First-principles data

potassium nickel selenide KNi2Se2 in I4/mmm, at 12 GPa
functional: PBEsol+DMFT
electronic heat capacity coefficient γ: 14.470 mJ/(mol K²)
lab value: KNi2Se2 (I4/mmm): Sommerfeld coefficient 44 mJ/(mol K²) (with a mass enhanced only at low temperatures, from 2 to 10 K, by heat capacity, on a powder)